DFT results

Crystal	Space group	Case	Functional	Remark	Result	observed
KFeO₂	Pbca	-	optB86b-vdW	-	volume 15.2 Å3/atom	volume 15.55 Å³/atom (diffraction)
LiAg₃Ru₂O₆	C2/m	evaluated at temperature T = 300 K	r2SCAN	-	median group velocity of heat-carrying phonons along the direction of highest thermal conductivity 3.3 km/s; median τ of heat-carrying phonons along the κ_max direction 23 ps	-
Sc3IrO6	R-3	-	r2SCAN	without LO-TO splitting	maximum zone-center phonon frequency (no LO-TO splitting) 676 cm⁻¹	-
BaRu₂Sb₂	I4/mmm	-	r2SCAN	-	volume 24.6 Å3/atom	-
elpasolite Rb₂NaAlF₆	Fm-3m	-	a fit to the RPA's screening (on r²SCAN's bands)	-	reciprocal screening length 1.48 Å⁻¹	-
Ba2MgGa3Sn4	P-4m2	-	r2SCAN	-	unscreened intraband plasma energy 4.61 eV; minimum unscreened plasma energy over polarizations 1.19 eV; energy of the lowest plasmon mode 11.46 eV; solar absorptance of an opaque sample 40 %; visible light transmittance of a 10 nm film 16 %; energy width ΔE of the hyperbolic window 0.24 eV	-
Ba3V2O8	R-3m	Ba 3d5/2 core level	HSE06	-	binding energy with respect to the top of the valence band 772.94 eV	-
Sr₂In₃Ge	Pmm2	-	r2SCAN	-	Sr-4d N(EF) per eV per Sr atom 0.44; In-5s N(EF) per eV per In atom 0.019; In-5p N(EF) per eV per In atom 0.30; Ge-4s N(EF) per eV per Ge atom 0.040; Ge-4p N(EF) per eV per Ge atom 0.21	-
Zr₂Mo₃C₅	P-6m2	-	LDA	-	bulk modulus B0 326 GPa	-
Bi₃ScS₆	P2₁/m	-	r²SCAN+rVV10	-	electron m* at 11° relative to the c axis 0.47 m0; electron effective mass along the b axis 0.61 m0; effective electron mass at 11° to the a* axis 0.76 m0	-
SrPt2ZnAl	I-4m2	neutral Zn vacancy, Zn-rich	r2SCAN	-	ΔEf without atomic relaxation 1.67 eV; Δμ_tot 0.0 μB	-
BaCdP₄O₁₂	P2₁/c	-	r2SCAN	-	formation energy -2.46 eV per atom	-
chalcopyrite BeSnAs₂	I-42d	free carriers (electrons)	r²SCAN+SOC	The undoped crystal's own electrons and holes change the coefficient by 10 μV/K or more up to 10¹⁸ per cm³ at 900 K, and the second set's often at heavier doping and lower temperature too. Those values hang on the gap, and on giving electrons and holes the same relaxation time. r2SCAN usually makes a gap too narrow. HSE06 gives these bands a gap of 1.22 eV	Seebeck coefficient (1e+18 cm⁻³ doping, 900 K) -556 μV/K; Seebeck coefficient (1e+19 cm⁻³ doping, 900 K) -444 μV/K; Seebeck coefficient (1e+20 cm⁻³ doping, 900 K) -263 μV/K; Seebeck coefficient (1e+21 cm⁻³ doping, 900 K) -135 μV/K	-
CsW(PO₄)₂	C2/m	-	r2SCAN	-	bulk modulus B0 36 GPa	-
YRh₂Sb₂	P4/nmm	-	r2SCAN	-	volume-specific absorption cross-section σ_abs/V of a small sphere in H₂O (400–700 nm) 19 μm²/μm³; volume-specific absorption cross-section σ_abs/V of a small sphere in H₂O (700–1350 nm) 6.8 μm²/μm³	-
Zn₂GaPN₄	I-4	-	HSE06	-	minimum optical phonon frequency ω_min at the Γ point (imaginary modes negative) 178.2 cm⁻¹	-